Computed values

Q: What does r2SCAN+rVV10 give for KCeS$_{2}$ (R$\bar{3}$m, #166)?
A: The constant-volume heat capacity (Cv, 50 K) is 29.2 J/(mol K), the constant-volume heat capacity (Cv, 100 K) is 64.8 J/(mol K), the constant-volume heat capacity (Cv, 200 K) is 88.4 J/(mol K), the constant-volume heat capacity (Cv, 298 K) is 94.4 J/(mol K), the constant-volume heat capacity (Cv, 600 K) is 98.4 J/(mol K) and the constant-volume heat capacity (Cv, 1000 K) is 99.2 J/(mol K).

Q: What does DFT-r2SCAN give for PdAlCr$_{4}$S$_{8}$ (I$\bar{4}$m2, #119)?
A: The constant-volume heat capacity (Cv, 50 K) is 46 J/(mol K), the constant-volume heat capacity (Cv, 100 K) is 143 J/(mol K), the constant-volume heat capacity (Cv, 200 K) is 262 J/(mol K), the constant-volume heat capacity (Cv, 298 K) is 304 J/(mol K), the constant-volume heat capacity (Cv, 600 K) is 337 J/(mol K) and the constant-volume heat capacity (Cv, 1000 K) is 344 J/(mol K).

Q: What does DFT-r2SCAN give for BaPt (P6$_{3}$/mmc, #194)?
A: The constant-volume heat capacity (Cv, 50 K) is 33.0 J/(mol K), the constant-volume heat capacity (Cv, 100 K) is 44.4 J/(mol K), the constant-volume heat capacity (Cv, 200 K) is 48.4 J/(mol K), the constant-volume heat capacity (Cv, 298 K) is 49.2 J/(mol K), the constant-volume heat capacity (Cv, 600 K) is 49.8 J/(mol K) and the constant-volume heat capacity (Cv, 1000 K) is 49.8 J/(mol K).

Task: estimate the DFT-r2SCAN result for NaVS$_{2}$ (R3m, #160).
Answer: constant-volume heat capacity (Cv, 50 K) 16.8 J/(mol K), constant-volume heat capacity (Cv, 100 K) 51.2 J/(mol K), constant-volume heat capacity (Cv, 200 K) 81.6 J/(mol K), constant-volume heat capacity (Cv, 298 K) 90.8 J/(mol K), constant-volume heat capacity (Cv, 600 K) 97.6 J/(mol K) and constant-volume heat capacity (Cv, 1000 K) 98.8 J/(mol K)

Q: What does DFT-r2SCAN give for YSb$_{3}$O$_{9}$ (P2$_{1}$/m, #11)?
A: The constant-volume heat capacity (Cv, 50 K) is 26 J/(mol K), the constant-volume heat capacity (Cv, 100 K) is 87 J/(mol K), the constant-volume heat capacity (Cv, 200 K) is 183 J/(mol K), the constant-volume heat capacity (Cv, 298 K) is 238 J/(mol K), the constant-volume heat capacity (Cv, 600 K) is 296 J/(mol K) and the constant-volume heat capacity (Cv, 1000 K) is 313 J/(mol K).

Task: estimate the DFT-r2SCAN result for FeAu (P4/mmm).
Answer: constant-volume heat capacity (Cv, 50 K) 20.0 J/(mol K), constant-volume heat capacity (Cv, 100 K) 37.0 J/(mol K), constant-volume heat capacity (Cv, 200 K) 46.0 J/(mol K), constant-volume heat capacity (Cv, 298 K) 48.0 J/(mol K), constant-volume heat capacity (Cv, 600 K) 49.4 J/(mol K) and constant-volume heat capacity (Cv, 1000 K) 49.8 J/(mol K)

Q: What does DFT-r2SCAN give for SrV2O6 (C2/c)?
A: The constant-volume heat capacity (Cv, 50 K) is 41.4 J/(mol K), the constant-volume heat capacity (Cv, 100 K) is 84.6 J/(mol K), the constant-volume heat capacity (Cv, 200 K) is 136.8 J/(mol K), the constant-volume heat capacity (Cv, 298 K) is 165.6 J/(mol K), the constant-volume heat capacity (Cv, 600 K) is 202.5 J/(mol K) and the constant-volume heat capacity (Cv, 1000 K) is 216.0 J/(mol K).

Q: What does r2SCAN+rVV10 give for SrLaCuTe$_{2}$S (Cmcm, #63)?
A: The constant-volume heat capacity (Cv, 50 K) is 70.2 J/(mol K), the constant-volume heat capacity (Cv, 100 K) is 116.4 J/(mol K), the constant-volume heat capacity (Cv, 200 K) is 139.2 J/(mol K), the constant-volume heat capacity (Cv, 298 K) is 144.6 J/(mol K), the constant-volume heat capacity (Cv, 600 K) is 148.2 J/(mol K) and the constant-volume heat capacity (Cv, 1000 K) is 149.4 J/(mol K).

Q: What does r2SCAN+rVV10 give for Ba$_{6}$Te$_{5}$Se (C2/m, #12)?
A: The constant-volume heat capacity (Cv, 50 K) is 187 J/(mol K), the constant-volume heat capacity (Cv, 100 K) is 263 J/(mol K), the constant-volume heat capacity (Cv, 200 K) is 289 J/(mol K), the constant-volume heat capacity (Cv, 298 K) is 295 J/(mol K), the constant-volume heat capacity (Cv, 600 K) is 299 J/(mol K) and the constant-volume heat capacity (Cv, 1000 K) is 299 J/(mol K).

Task: estimate the DFT-r2SCAN result for TiGeO4 (P21/c).
Answer: constant-volume heat capacity (Cv, 50 K) 9.0 J/(mol K), constant-volume heat capacity (Cv, 100 K) 33.0 J/(mol K), constant-volume heat capacity (Cv, 200 K) 79.8 J/(mol K), constant-volume heat capacity (Cv, 298 K) 106.8 J/(mol K), constant-volume heat capacity (Cv, 600 K) 136.2 J/(mol K) and constant-volume heat capacity (Cv, 1000 K) 144.6 J/(mol K)

Q: What does DFT-r2SCAN give for morinite (NaCa$_{2}$Al$_{2}$(PO$_{4}$)$_{2}$(OH)F$_{4}$·2H$_{2}$O)?
A: The constant-volume heat capacity (Cv, 50 K) is 43 J/(mol K), the constant-volume heat capacity (Cv, 100 K) is 148 J/(mol K), the constant-volume heat capacity (Cv, 200 K) is 310 J/(mol K), the constant-volume heat capacity (Cv, 298 K) is 408 J/(mol K), the constant-volume heat capacity (Cv, 600 K) is 543 J/(mol K) and the constant-volume heat capacity (Cv, 1000 K) is 602 J/(mol K).

Q: What does DFT-r2SCAN give for SrSnV2O8 (C2/c)?
A: The constant-volume heat capacity (Cv, 50 K) is 42 J/(mol K), the constant-volume heat capacity (Cv, 100 K) is 101 J/(mol K), the constant-volume heat capacity (Cv, 200 K) is 178 J/(mol K), the constant-volume heat capacity (Cv, 298 K) is 220 J/(mol K), the constant-volume heat capacity (Cv, 600 K) is 271 J/(mol K) and the constant-volume heat capacity (Cv, 1000 K) is 288 J/(mol K).

Q: What does r2SCAN+rVV10 give for Cs$_{2}$PbO$_{2}$ (P$\bar{1}$, #2)?
A: The constant-volume heat capacity (Cv, 50 K) is 58.0 J/(mol K), the constant-volume heat capacity (Cv, 100 K) is 83.5 J/(mol K), the constant-volume heat capacity (Cv, 200 K) is 106.0 J/(mol K), the constant-volume heat capacity (Cv, 298 K) is 115.0 J/(mol K), the constant-volume heat capacity (Cv, 600 K) is 122.0 J/(mol K) and the constant-volume heat capacity (Cv, 1000 K) is 123.5 J/(mol K).

Q: What does DFT-r2SCAN give for KNaGeO3 (Pna21)?
A: The constant-volume heat capacity (Cv, 50 K) is 27.0 J/(mol K), the constant-volume heat capacity (Cv, 100 K) is 64.2 J/(mol K), the constant-volume heat capacity (Cv, 200 K) is 102.0 J/(mol K), the constant-volume heat capacity (Cv, 298 K) is 120.0 J/(mol K), the constant-volume heat capacity (Cv, 600 K) is 139.8 J/(mol K) and the constant-volume heat capacity (Cv, 1000 K) is 145.8 J/(mol K).

Q: What does r2SCAN+rVV10 give for ThP$_{2}$S$_{6}$ (P4$_{2}$/m, #84)?
A: The constant-volume heat capacity (Cv, 50 K) is 52.2 J/(mol K), the constant-volume heat capacity (Cv, 100 K) is 105.3 J/(mol K), the constant-volume heat capacity (Cv, 200 K) is 163.8 J/(mol K), the constant-volume heat capacity (Cv, 298 K) is 189.9 J/(mol K), the constant-volume heat capacity (Cv, 600 K) is 214.2 J/(mol K) and the constant-volume heat capacity (Cv, 1000 K) is 220.5 J/(mol K).

Q: What does r2SCAN+rVV10 give for GaS2 (P-1)?
A: The constant-volume heat capacity (Cv, 50 K) is 18.6 J/(mol K), the constant-volume heat capacity (Cv, 100 K) is 37.2 J/(mol K), the constant-volume heat capacity (Cv, 200 K) is 58.2 J/(mol K), the constant-volume heat capacity (Cv, 298 K) is 66.0 J/(mol K), the constant-volume heat capacity (Cv, 600 K) is 72.3 J/(mol K) and the constant-volume heat capacity (Cv, 1000 K) is 73.8 J/(mol K).

Q: What does DFT-r2SCAN give for Cs$_{3}$Rh$_{2}$F$_{9}$ (P6$_{3}$/mmc, #194)?
A: The constant-volume heat capacity (Cv, 50 K) is 111 J/(mol K), the constant-volume heat capacity (Cv, 100 K) is 186 J/(mol K), the constant-volume heat capacity (Cv, 200 K) is 266 J/(mol K), the constant-volume heat capacity (Cv, 298 K) is 302 J/(mol K), the constant-volume heat capacity (Cv, 600 K) is 336 J/(mol K) and the constant-volume heat capacity (Cv, 1000 K) is 344 J/(mol K).

Q: What does r2SCAN+U give for MnSiO3 (P21/c)?
A: The constant-volume heat capacity (Cv, 50 K) is 12.0 J/(mol K), the constant-volume heat capacity (Cv, 100 K) is 34.0 J/(mol K), the constant-volume heat capacity (Cv, 200 K) is 66.0 J/(mol K), the constant-volume heat capacity (Cv, 298 K) is 85.0 J/(mol K), the constant-volume heat capacity (Cv, 600 K) is 110.0 J/(mol K) and the constant-volume heat capacity (Cv, 1000 K) is 119.0 J/(mol K).
In the lab, MnSiO3 (α) shows a heat capacity of 86.4 J/(mol K) (298 K).

Q: What does DFT-r2SCAN give for triclinic CuSbO3F (P-1, No. 2)?
A: The constant-volume heat capacity (Cv, 50 K) is 18.6 J/(mol K), the constant-volume heat capacity (Cv, 100 K) is 49.8 J/(mol K), the constant-volume heat capacity (Cv, 200 K) is 92.4 J/(mol K), the constant-volume heat capacity (Cv, 298 K) is 115.2 J/(mol K), the constant-volume heat capacity (Cv, 600 K) is 138.6 J/(mol K) and the constant-volume heat capacity (Cv, 1000 K) is 145.2 J/(mol K).

Task: estimate the r2SCAN+rVV10 result for La3ZnO (Imma).
Answer: constant-volume heat capacity (Cv, 50 K) 58.0 J/(mol K), constant-volume heat capacity (Cv, 100 K) 90.0 J/(mol K), constant-volume heat capacity (Cv, 200 K) 111.5 J/(mol K), constant-volume heat capacity (Cv, 298 K) 118.0 J/(mol K), constant-volume heat capacity (Cv, 600 K) 123.0 J/(mol K) and constant-volume heat capacity (Cv, 1000 K) 124.0 J/(mol K)

Task: estimate the DFT-r2SCAN result for CsNaTiO$_{3}$ (Cmcm, #63).
Answer: constant-volume heat capacity (Cv, 50 K) 28.8 J/(mol K), constant-volume heat capacity (Cv, 100 K) 62.4 J/(mol K), constant-volume heat capacity (Cv, 200 K) 102.6 J/(mol K), constant-volume heat capacity (Cv, 298 K) 121.8 J/(mol K), constant-volume heat capacity (Cv, 600 K) 141.0 J/(mol K) and constant-volume heat capacity (Cv, 1000 K) 146.4 J/(mol K)

Task: estimate the DFT-r2SCAN result for LiMg(NH3)2(BH4)3 (P63/m).
Answer: constant-volume heat capacity (Cv, 50 K) 42 J/(mol K), constant-volume heat capacity (Cv, 100 K) 118 J/(mol K), constant-volume heat capacity (Cv, 200 K) 210 J/(mol K), constant-volume heat capacity (Cv, 298 K) 262 J/(mol K), constant-volume heat capacity (Cv, 600 K) 380 J/(mol K) and constant-volume heat capacity (Cv, 1000 K) 472 J/(mol K)

Q: What does r2SCAN+rVV10 give for Sr3B2Se6 (C2/c)?
A: The constant-volume heat capacity (Cv, 50 K) is 104 J/(mol K), the constant-volume heat capacity (Cv, 100 K) is 176 J/(mol K), the constant-volume heat capacity (Cv, 200 K) is 223 J/(mol K), the constant-volume heat capacity (Cv, 298 K) is 243 J/(mol K), the constant-volume heat capacity (Cv, 600 K) is 264 J/(mol K) and the constant-volume heat capacity (Cv, 1000 K) is 271 J/(mol K).

Q: What does r2SCAN+U give for Ba$_{2}$InMoO$_{6}$ (I4/mmm, #139)?
A: The constant-volume heat capacity (Cv, 50 K) is 46 J/(mol K), the constant-volume heat capacity (Cv, 100 K) is 110 J/(mol K), the constant-volume heat capacity (Cv, 200 K) is 177 J/(mol K), the constant-volume heat capacity (Cv, 298 K) is 207 J/(mol K), the constant-volume heat capacity (Cv, 600 K) is 237 J/(mol K) and the constant-volume heat capacity (Cv, 1000 K) is 245 J/(mol K).

Q: What does r2SCAN+U give for MgNiPdO$_{4}$ (Imma, #74)?
A: The constant-volume heat capacity (Cv, 50 K) is 10.5 J/(mol K), the constant-volume heat capacity (Cv, 100 K) is 39.9 J/(mol K), the constant-volume heat capacity (Cv, 200 K) is 96.6 J/(mol K), the constant-volume heat capacity (Cv, 298 K) is 128.8 J/(mol K), the constant-volume heat capacity (Cv, 600 K) is 161.0 J/(mol K) and the constant-volume heat capacity (Cv, 1000 K) is 169.4 J/(mol K).

Task: estimate the DFT-r2SCAN result for Nb$_{4}$Co$_{2}$C (Fd$\bar{3}$m, #227).
Answer: constant-volume heat capacity (Cv, 50 K) 30.8 J/(mol K), constant-volume heat capacity (Cv, 100 K) 88.9 J/(mol K), constant-volume heat capacity (Cv, 200 K) 135.8 J/(mol K), constant-volume heat capacity (Cv, 298 K) 152.6 J/(mol K), constant-volume heat capacity (Cv, 600 K) 168.0 J/(mol K) and constant-volume heat capacity (Cv, 1000 K) 172.2 J/(mol K)

Task: estimate the r2SCAN+U result for SrW$_{2}$O$_{6}$ (C2/m, #12).
Answer: constant-volume heat capacity (Cv, 50 K) 36.9 J/(mol K), constant-volume heat capacity (Cv, 100 K) 79.2 J/(mol K), constant-volume heat capacity (Cv, 200 K) 136.8 J/(mol K), constant-volume heat capacity (Cv, 298 K) 170.1 J/(mol K), constant-volume heat capacity (Cv, 600 K) 207.0 J/(mol K) and constant-volume heat capacity (Cv, 1000 K) 217.8 J/(mol K)

Q: What does DFT-r2SCAN give for K$_{2}$SrNb$_{6}$Cl$_{18}$ (R$\bar{3}$, #148)?
A: The constant-volume heat capacity (Cv, 50 K) is 186 J/(mol K), the constant-volume heat capacity (Cv, 100 K) is 394 J/(mol K), the constant-volume heat capacity (Cv, 200 K) is 570 J/(mol K), the constant-volume heat capacity (Cv, 298 K) is 624 J/(mol K), the constant-volume heat capacity (Cv, 600 K) is 659 J/(mol K) and the constant-volume heat capacity (Cv, 1000 K) is 670 J/(mol K).

Q: What does r2SCAN+rVV10 give for berndtite (tin(IV) sulfide) (SnS2) (P$\bar{3}$m1, #164)?
A: The constant-volume heat capacity (Cv, 50 K) is 15.3 J/(mol K), the constant-volume heat capacity (Cv, 100 K) is 37.5 J/(mol K), the constant-volume heat capacity (Cv, 200 K) is 60.6 J/(mol K), the constant-volume heat capacity (Cv, 298 K) is 67.8 J/(mol K), the constant-volume heat capacity (Cv, 600 K) is 72.9 J/(mol K) and the constant-volume heat capacity (Cv, 1000 K) is 74.1 J/(mol K).
Measurements on it find a heat capacity of 70.11 J/(mol K) (298.15 K, evaluated compilation).

Q: What does DFT-r2SCAN give for Be2Si2AsP3 (C2)?
A: The constant-volume heat capacity (Cv, 50 K) is 16.0 J/(mol K), the constant-volume heat capacity (Cv, 100 K) is 54.4 J/(mol K), the constant-volume heat capacity (Cv, 200 K) is 117.6 J/(mol K), the constant-volume heat capacity (Cv, 298 K) is 152.0 J/(mol K), the constant-volume heat capacity (Cv, 600 K) is 185.6 J/(mol K) and the constant-volume heat capacity (Cv, 1000 K) is 194.4 J/(mol K).

Task: estimate the r2SCAN+rVV10 result for Ba$_{2}$ZnSbP (P2$_{1}$/m, #11).
Answer: constant-volume heat capacity (Cv, 50 K) 61.0 J/(mol K), constant-volume heat capacity (Cv, 100 K) 95.5 J/(mol K), constant-volume heat capacity (Cv, 200 K) 114.5 J/(mol K), constant-volume heat capacity (Cv, 298 K) 120.0 J/(mol K), constant-volume heat capacity (Cv, 600 K) 123.5 J/(mol K) and constant-volume heat capacity (Cv, 1000 K) 124.5 J/(mol K)

Task: estimate the DFT-r2SCAN result for IrF$_{3}$ (iridium trifluoride) (Fd$\bar{3}$m, #227).
Answer: constant-volume heat capacity (Cv, 50 K) 17.2 J/(mol K), constant-volume heat capacity (Cv, 100 K) 37.2 J/(mol K), constant-volume heat capacity (Cv, 200 K) 64.8 J/(mol K), constant-volume heat capacity (Cv, 298 K) 79.2 J/(mol K), constant-volume heat capacity (Cv, 600 K) 93.6 J/(mol K) and constant-volume heat capacity (Cv, 1000 K) 97.6 J/(mol K)